Simulation summary

When trigonal V6Sn2O (space group P-3m1) is calculated with PBEsol+DMFT, the largest lasting magnetic moment of any d shell in the paramagnetic regime is 0.236 μB, the highest instantaneous on-site magnetic moment of the d electrons is 1.887 μB and the quasi-particle mass in units of the bare band mass is 1.403.
We ran HSE06 + spin-orbit coupling on p-type carriers in monoclinic Sr2Sb2O2Te3 (space group C2/m) and found that its Seebeck coefficient S at T = 600 K and doping concentration 1e+18 cm⁻³ is 421 μV/K, its Seebeck coefficient S at T = 600 K and doping concentration 1e+19 cm⁻³ is 288 μV/K and its Seebeck coefficient S at T = 600 K and doping concentration 1e+20 cm⁻³ is 139 μV/K.
We ran DFT-r2SCAN on orthorhombic Sr3Ag2O5 (space group Immm) and found that its partial DOS of Ag 4d states at E_F per eV and Ag atom is 0.35, its partial DOS of Sr 4d states at E_F per eV and Sr atom is 0.016 and its partial DOS of O 2p states at E_F per eV and O atom is 0.21.
When kesterite Cu2ZnGeS4 (space group I-4) is calculated with DD-RSH-CAM, the computed lowest direct band-gap energy E_dir is 2.370 eV. In experiments on it, the band gap is 2.07 eV (300 K, optical transmission).
When tetragonal beryllium sulfate (BeSO4) (space group I-4) is calculated with derived from diffusion Monte Carlo on cohesion (with LDA's fixed nodes) and from the RPA on formation and cohesion (on r2SCAN's orbitals), the RPA underestimation of the cohesive energy is 0.27 eV atom⁻¹.
We ran r2SCAN+rVV10 shifted to the HSE06 gap on Ca2SBr2 (space group R-3m) and found that its refractive index extrapolated to infinite wavelength is 1.90, its electronic part of the relative permittivity (ε_el) is 3.60, its RI at 589 nm is 1.94, its static electronic birefringence is 0.021, its Δn at 589 nm is 0.023 and its Abbe number (ν_d) is 28.
When a Sb substitutional on W (Sb_{W}) in 2H-tungsten disulfide (space group P63/mmc) is calculated with r2SCAN+rVV10 with HSE06 band edges (remark: further charges may be stable), the number of unpaired electrons per defect of charge 0 is 1, the number of unpaired electrons per defect of charge -1 is 0.00 and the number of unpaired electrons per defect of charge -2 is 1.
When KF (100) [Fm-3m] on MgCl2 (0001) [P-3m1] is calculated with r2SCAN+rVV10, the ideal work of separation is 0.171 J/m², the shortest film–substrate distance is 3.28 Å and the interfacial dipole is -0.0119 eV.
When a (102)-oriented tetragonal BaLa2FeS5 surface (space group I4/mcm) (outermost layer La, subsurface S, from the bulk band edges) is calculated with DFT-r2SCAN, the surface electron affinity (EA) is 3.6 eV.
When rhombohedral bismuth (space group R-3m) is calculated with DFT-r2SCAN, the K_0 is 29 GPa. Experimentally, it has a bulk modulus of 31.5 GPa (I).
When triclinic C18H14CuN8 (space group P-1) is calculated with r2SCAN+rVV10, the mean vibrational wavenumber of the Cu sublattice is 184 cm⁻¹, the mean vibrational wavenumber of the C sublattice is 833 cm⁻¹, the mean vibrational wavenumber of the N sublattice is 615 cm⁻¹ and the mean vibrational wavenumber of the H sublattice is 1644 cm⁻¹.
We ran r2SCAN+rVV10 with HSE06 band edges on H at an interstitial site (H_{i}) in orthorhombic GeAsSe (space group Pnna) and found that its zero-phonon line energy E_ZPL for capture of a hole by the defect with charge -1 is 1.40 eV and its luminescence band maximum for radiative capture of a hole by the defect with charge -1 is 1.01 eV.
We ran r2SCAN+D3(BJ) on ZrSn2S5Se (space group P3m1) (-1.6% biaxial strain in the (0001) plane) and found that its cell volume per atom is 23 A^3/atom.
We ran r2SCAN+rVV10 on tetragonal La2Sc2Sb2P (space group I4/mmm) and found that its shortest Sc–P bond length is 2.41 Å, its shortest La–P bond length is 2.84 Å and its shortest Sc–Sb bond length is 3.22 Å.
When trigonal K3LiCu2F9 (space group P-3m1) is calculated with DFT-r2SCAN, the m_h* (ab plane) is 9.9 m_e and the hole effective mass along [001] is 30 m_e.
When monoclinic Sr4AuBi2Sb2 (space group C2/m) is calculated with r2SCAN+rVV10, the Im ε_inter at ħω = 3 eV is 13 and the Im ε_inter at ħω = 5 eV is 5.7.
When a N substitutional on O (N_{O}) in orthorhombic silica (SiO2) (space group C2221) (site 4b at 0 0.15 0.25) is calculated with DFT-HSE06, the E(0/+) - E_VBM is 1.24 eV, the E_CBM - E(0/+) is 6.25 eV, the E(-/0) - E_VBM is 3.69 eV and the E_CBM - E(-/0) is 3.80 eV.
When tetragonal SrAg8In4 (space group I4/mmm) is calculated with DFT-r2SCAN, the modulus of rigidity is 14 GPa and the elastic modulus is 39 GPa.
When C13H8BrClFNO (space group P-1) is calculated with r2SCAN + spin-orbit coupling, the r²SCAN bandgap including SOC is 2.32 eV.
When triclinic C15H10BF2N3O2 (space group P-1) is calculated with r2SCAN+rVV10 shifted to the HSE06 gap, the 589 nm refractive index for polarization 40° off the c-axis is 1.68, the RI at 589 nm (vibration direction 41° from a) is 2.25 and the n(589 nm) at 41° from the b axis is 3.59.
When triclinic In2SnSe5 (space group P1) is calculated with DFT-r2SCAN (remark: signs depend on the cell's orientation), the frequency-doubling coefficient d14 is -21.2 pm/V, the frequency-doubling coefficient d32 is -15.9 pm/V, the frequency-doubling coefficient d12 is 8.70 pm/V and the frequency-doubling coefficient d33 is -5.69 pm/V.
When an Al-on-Li antisite defect (Al_{Li}) in rhombohedral K2LiAlH6 (space group R-3m) (in equilibrium with the phases into which the crystal would decompose) is calculated with r2SCAN with HSE06 band edges (remark: further charges may be stable), the ΔE_f(q = +2) with the Fermi energy at the VBM is -2.77 eV, the ΔE_f(q = +1) with the Fermi energy at the VBM is 0.09 eV and the ΔE_f(q = 0) with the Fermi energy at the VBM is 2.65 eV.
When rhombohedral NiPtO3 (space group R-3) (at 300 K) is calculated with r2SCAN+U, the lattice thermal conductivity along the a axis is 30 W/m-K, the κ_L along b is 30 W/m-K and the κ_L,c is 19 W/m-K.
When Li at an interstitial site (Li_{i}) in tetragonal Rb3PdH5 (space group P4/mbm) (in equilibrium with the phases into which the crystal would decompose) is calculated with r2SCAN with HSE06 band edges (remark: further charges may be stable), the ΔE_f(q = +1) with the Fermi energy at the VBM is -1.75 eV and the ΔE_f(q = -1) with the Fermi energy at the VBM is 4.78 eV.